DFT results

1. BiRuSe in No. 14: r2SCAN with spin–orbit coupling (remark: The undoped crystal's own electrons and holes change the coefficient by 10 μV/K or more up to 10¹⁹ per cm³ at 600 K and up to 10²⁰ at 900 K, and the second set's often at heavier doping and lower temperature too. Those values, of which some even have their sign reversed, hang on the gap, and on giving electrons and holes the same relaxation time. r2SCAN usually makes a gap too narrow. HSE06 gives these bands a gap of 0.80 eV) undoped conductivity over relaxation time (third, 300 K) 0.00042 ×10¹⁸ per Ω m s, undoped conductivity over relaxation time (third, 600 K) 0.094 ×10¹⁸ per Ω m s, undoped conductivity over relaxation time (third, 900 K) 0.71 ×10¹⁸ per Ω m s
2. Hf2Ti in No. 62: r²SCAN absorption of a small sphere in water (400 to 700 nm) 14 μm²/μm³, absorption of a small sphere in water (700 to 1350 nm) 3.9 μm²/μm³
3. SrPd2P3 in P21/c: r²SCAN mean Bader charge (Sr) 1.53 e, mean Bader charge (Pd) -0.23 e, mean Bader charge (P) -0.36 e
4. CuNi4Zn3 in No. 166: r²SCAN volume 11.4 Å³/atom
5. Au2ZrP2 in P-3m1: PET-OMat-S (machine-learned potential) lowest optical phonon at the zone centre (negative if imaginary) 51.28 cm⁻¹
6. In4S9Sb2 in No. 165: r²SCAN electron density of states mass 2.0 m_e, effective density of conduction states at 300 K 7.3e+19 per cm³, distance to the next conduction band 0.00 eV, hole mass 1.2 m_e, hole density of states mass 5.2 m_e, effective density of valence states at 300 K 3e+20 per cm³
7. SSeTl in No. 14: r²SCAN lowest optical phonon at the zone centre (negative if imaginary) 27.52 cm⁻¹
8. LaN3Nb2O3Sr in No. 26: r2SCAN with the gap of HSE06, with independent particles highest principal refractive index at 633 nm 2.75
9. AlCu in No. 191, uniaxial strain ε = +1.2% along [1-100]: PBEsol volume 14.9 Å³/atom; vs lab value: unstrained AlCu (C2/m): volume 14.03 Å³/atom (diffraction)
10. AlF6HgTl in No. 74: r²SCAN field gradient Vzz (Tl) 3.20 ×10²¹ V/m², field gradient Vzz (Al) 2.09 ×10²¹ V/m², field gradient's asymmetry (Al) 0.04, quadrupole coupling size (Al) 7.41 MHz, highest NQR line (Al) 2.22 MHz
11. Cr3V in No. 225: r²SCAN plasma frequency 5.18 eV, rms Fermi velocity 4.77 ×10⁵ m/s, resistivity times mean free path 9.54 ×10⁻¹⁶ Ω m², spin polarisation of current -14 %
12. Zr5AgSb3 in P63/mcm: r²SCAN states at the Fermi level 0.49 per eV per atom
13. In2STe2 in No. 12, positive charge carriers (holes): r2SCAN with spin–orbit coupling Seebeck coefficient at 600 K (doping 1e+18 per cm³) 589 μV/K, Seebeck coefficient at 600 K (doping 1e+19 per cm³) 392 μV/K, Seebeck coefficient at 600 K (doping 1e+20 per cm³) 203 μV/K, Seebeck coefficient at 600 K (doping 1e+21 per cm³) 66 μV/K
14. ErGeNaO4 in No. 62, calculated at 300 K: r²SCAN median free path (heat carriers) 38 nm, median speed (heat carriers) 2.7 km/s, median lifetime (heat carriers) 13 ps
15. P-6m2 MoP(10-10)/I41/amd GdVO4(110) junction: r2SCAN+rVV10 shortest distance across 1.65 Å, interface dipole 0.67 eV
16. Br2Mg2S in No. 166: r2SCAN+rVV10 electrons per atom (filled shells, S 3p) 5.5, band centre from the valence band top (filled shells, S 3p) -1.67 eV, electrons per atom (filled shells, Br 4p) 5.7, band centre from the valence band top (filled shells, Br 4p) -1.79 eV
17. Ga2Te5 in I4/m: r2SCAN with spin–orbit coupling (remark: The undoped crystal's own electrons and holes change the coefficient by 10 μV/K or more up to 10¹⁸ per cm³ at 900 K, and the second set's often at heavier doping and lower temperature too. Those values hang on the gap, and on giving electrons and holes the same relaxation time. r2SCAN usually makes a gap too narrow. HSE06 gives these bands a gap of 1.44 eV) undoped conductivity over relaxation time (600 K) 0.00032 ×10¹⁸ per Ω m s, undoped conductivity over relaxation time (900 K) 0.022 ×10¹⁸ per Ω m s
18. Cu2NiYZn in No. 44: r²SCAN volume 15.7 Å³/atom
19. PPbRbSe4 in No. 11: r2SCAN+rVV10 field gradient Vzz (P) 0.60 ×10²¹ V/m², field gradient's asymmetry (P) 0.23
20. InO6Sr2Ta in No. 14, Sn_In defect, under the most favorable growth conditions for the defect: r2SCAN with HSE06 band edges (remark: further charges may be stable) formation energy with Fermi level at valence band top (charge +1) -3.47 eV, formation energy with Fermi level at valence band top (charge -1) 5.93 eV
21. AsNa3Se3 in No. 198: r2SCAN+rVV10 distance to the next valence band 0.00 eV
22. magnesium tungsten oxide in No. 13, calculated at 300 K: r²SCAN cubic forces at classical thermal displacements percent of harmonic 14, four phonon percent of heat carrying phonons scattering 6, tunnelling percent of conductivity 5
23. cation-ordered rock-salt trilithium niobate, conduction electrons: HSE06 with spin–orbit coupling Seebeck coefficient at 300 K (doping 1e+18 per cm³) -622 μV/K, Seebeck coefficient at 300 K (doping 1e+19 per cm³) -425 μV/K, Seebeck coefficient at 300 K (doping 1e+20 per cm³) -232 μV/K, Seebeck coefficient at 300 K (doping 1e+21 per cm³) -80 μV/K
24. Ca3SiN3F in C2/c, holes: HSE06 with spin–orbit coupling highest power factor over relaxation time (600 K) 11 ×10¹⁰ W/(m K² s), highest power factor over relaxation time (900 K) 13 ×10¹⁰ W/(m K² s)